Task: estimate the PBEsol result for TiRu2P2 (I4/mmm) (remark: without LO-TO splitting).
Answer: highest zone-center phonon frequency 575 cm⁻¹

Task: estimate the PBEsol result for full-Heusler FeCo2Ga ((001) biaxial strain, ε = +0.8%) (remark: without LO-TO splitting).
Answer: highest zone-center phonon frequency 263 cm⁻¹

Q: What does HISS give for hexagonal Ti2CSi (P6_3/mmc, no. 194) ((0001) biaxial strain, ε = +1.5%) (remark: without LO-TO splitting)?
A: The highest zone-center phonon frequency is 649 cm⁻¹.

Q: What does PBEsol give for tetragonal MgNiO2 (I4_1/amd, no. 141) ((001) biaxial strain, ε = +1%) (remark: not the ground state; without LO-TO splitting)?
A: The highest zone-center phonon frequency is 485 cm⁻¹.

Task: estimate the r²SCAN result for tetragonal CsN3 (remark: without LO-TO splitting).
Answer: highest zone-center phonon frequency 2090 cm⁻¹
Experimentally, it has a highest zone-centre phonon of 2022 cm⁻¹ (azide antisymmetric stretch (nu3), infrared active).

Task: estimate the PBEsol result for orthorhombic Hf2SnSiO8 (Cmm2, no. 35) (remark: without LO-TO splitting).
Answer: highest zone-center phonon frequency 806 cm⁻¹

Task: estimate the r2SCAN+rVV10 result for tetragonal Cs3In2I7 (I4/mmm, no. 139) (remark: has imaginary modes; without LO-TO splitting).
Answer: highest zone-center phonon frequency 130 cm⁻¹

Task: estimate the PET-MAD-S 1.6 (machine-learned potential) result for tetragonal RbCl2F (P4/mmm, no. 123) (under uniaxial strain of +1% in the [100] direction, other dimensions fixed) (remark: without LO-TO splitting).
Answer: highest zone-center phonon frequency 468 cm⁻¹

Q: What does r2SCAN+U give for orthorhombic BiMn2O5 (Pbam, no. 55) (remark: without LO-TO splitting)?
A: The highest zone-center phonon frequency is 668 cm⁻¹.

Task: estimate the PET-OMat-S (machine-learned potential) result for orthorhombic WCoIr (Imm2, no. 44) (remark: without LO-TO splitting).
Answer: highest zone-center phonon frequency 202 cm⁻¹

Task: estimate the r²SCAN result for CmPt2 (Fd-3m) (at 12 GPa) (remark: without LO-TO splitting).
Answer: highest zone-center phonon frequency 252 cm⁻¹

Task: estimate the r²SCAN result for tetragonal TlBa2CuHgO5 (I4mm, no. 107) (remark: has imaginary modes; without LO-TO splitting).
Answer: highest zone-center phonon frequency 614 cm⁻¹

Task: estimate the PET-OMAD-S+D3(BJ) (machine-learned potential) result for As2SnSe5 (P1) (on the lattice of Sb2SnSe5) (remark: without LO-TO splitting).
Answer: highest zone-center phonon frequency 261 cm⁻¹

Q: What does r²SCAN give for tetragonal NaS2 (I-42d, no. 122) (remark: without LO-TO splitting)?
A: The highest zone-center phonon frequency is 473 cm⁻¹.
Experiment gives NaS2 (I-42d) a highest zone-centre phonon of 482 cm⁻¹ (powder, Raman).

Q: What does PET-OMat-S (machine-learned potential) give for orthorhombic La4Au3Cu (Pmm2, no. 25) (remark: without LO-TO splitting)?
A: The highest zone-center phonon frequency is 112 cm⁻¹.

Q: What does PBEsol give for tetragonal YGa2AlN4 (I-4, no. 82) (remark: without LO-TO splitting)?
A: The highest zone-center phonon frequency is 641 cm⁻¹.

Task: estimate the r2SCAN+U result for orthorhombic TlMnCl3 (Pnma, no. 62) (remark: without LO-TO splitting).
Answer: highest zone-center phonon frequency 289 cm⁻¹

Task: estimate the PET-OMat-S (machine-learned potential) result for rhombohedral Sc2SeTe (R3m, no. 160) (remark: without LO-TO splitting).
Answer: highest zone-center phonon frequency 217 cm⁻¹

Q: What does HSE06 give for rhombohedral Ba2CoGa (R3m, no. 160) (remark: without LO-TO splitting)?
A: The highest zone-center phonon frequency is 165 cm⁻¹.

Q: What does r²SCAN give for alpha-Y2Si2O7 (remark: without LO-TO splitting)?
A: The highest zone-center phonon frequency is 1041 cm⁻¹.

Task: estimate the r²SCAN result for rhombohedral Ca3SiO5 (R3m, no. 160) (remark: without LO-TO splitting).
Answer: highest zone-center phonon frequency 972 cm⁻¹

Task: estimate the HSE06 result for cubic Hf4Au4InGa3 (P-43m, no. 215) (at 3 GPa) (remark: without LO-TO splitting).
Answer: highest zone-center phonon frequency 201 cm⁻¹

Q: What does r²SCAN give for Na3H2At (I4/mmm) (-1% biaxial strain in the (001) plane) (remark: without LO-TO splitting)?
A: The highest zone-center phonon frequency is 774 cm⁻¹.

Task: estimate the r²SCAN result for triclinic Sc2S3 (P-1, no. 2) (remark: without LO-TO splitting).
Answer: highest zone-center phonon frequency 402 cm⁻¹